Computed values

Q: What does DFT-r2SCAN give for Sr2OsO5 [C2/c]?
A: The theoretical direct gap E$_g$^dir is 0.43 eV.

Task: estimate the DFT-r2SCAN result for PuNi2Al [R-3m].
Answer: total magnetic moment per atom 0.00 μB/atom

Q: What does DFT-PBEsol give for BaPdAl [P4/nmm]?
A: The formation energy per atom is -0.59 eV/atom.

Q: What does DFT-r2SCAN give for BiGeAsO$_6$ [No. 149]?
A: The highest hole effective mass in any crystal direction is 0.79 m0, the separation ΔE between the top valence band and the next lower band at the hole band edge is 1.51 eV, the minimum CB to CB+1 separation ΔE$_{min}$ around the CBM is 1.25 eV and the smallest energy separation to the next band among states near the valence band maximum is 1.32 eV.

Measurements on Mg2Sn (antifluorite, Fm-3m) at ambient pressure find a highest zone-centre phonon of 221 cm⁻¹ (ceramic, 300 K, Raman spectroscopy).
Task: estimate the DFT-r2SCAN result for cubic Mg$_2$Sn (at 1 GPa) (remark: without LO-TO splitting).
Answer: highest-frequency Γ mode without LO–TO splitting 232 cm^-1

Q: What does a calculation of effective masses (r2SCAN on HSE06's structure, without spin-orbit coupling) give for aluminum tin tantalum oxide (AlSn$_2$TaO$_6$) [No. 146]?
A: The effective hole mass m$_h$* along the direction of smallest mass is 0.43 m0, the highest hole effective mass in any crystal direction is 0.81 m0, the separation ΔE between the top valence band and the next lower band at the hole band edge is 1.90 eV, the minimum CB to CB+1 separation ΔE$_{min}$ around the CBM is 0.14 eV, the smallest energy separation to the next band among states near the valence band maximum is 1.80 eV and the absolute CBM offset between spin channels is 0.00 eV.

Task: estimate the MACE-MPA-0+D3(BJ) (machine-learned potential) result for yttrium aluminum nitride (YAlN$_2$) [No. 156] (-1.5% biaxial strain in the (0001) plane).
Answer: average volume per atom 13.9 Å³/atom

Q: What does DFT-r2SCAN give for AsSeI [No. 31] (gap: own, wavelength: 589, thickness: 500)?
A: The theoretical blueshift of the optical absorption onset from the electronic band gap is 0.19 eV, the theoretical Kane energy E$_P$ of the lowest direct interband transition is 1.44 eV, the spread in the absorption edge across light polarizations is 0.30 eV, the optical absorption coefficient α at 589 nm is 28.96 per μm, the theoretical maximum solar cell efficiency for a film 500 nm thick is 27.7 % and the real refractive index (589 nm) is 4.53.

Task: estimate the DFT-r2SCAN result for potassium iridium oxide (KIr$_2$O$_6$) [No. 162].
Answer: maximum magnetic moment on an individual atom 0.19 μ_B, saturation magnetisation μ_0M_s 0.00 T, absolute value of the spin polarization at E$_F$ 0.0 % and energy advantage of parallel spin alignment over the best alternative arrangement -1 meV per magnetic atom

Q: What does DFT-HSE06 give for Zn2PI [P-4m2]?
A: The theoretical direct gap E$_g$^dir is 2.56 eV.

Q: What does DFT-r2SCAN give for InTiTaN4 [Ima2]?
A: The ε$_∞$ is 9.66, the frequency of the lowest Γ-point optical mode is 24 cm^-1, the ω$_{max}$(Γ) with LO–TO splitting is 812 cm^-1 and the average polar-mode frequency ⟨ω⟩ is 25 cm^-1.

Task: estimate the r2SCAN+D3(BJ) result for ordered GaSe$_{0.5}$S$_{0.5}$ [No. 160] (+1.12% shear strain between [1-100] and [0001]).
Answer: hole eff. mass (directional harmonic avg.) 0.392 m0, strain energy per atom 0.097 meV per atom and shear stress component 0.116 GPa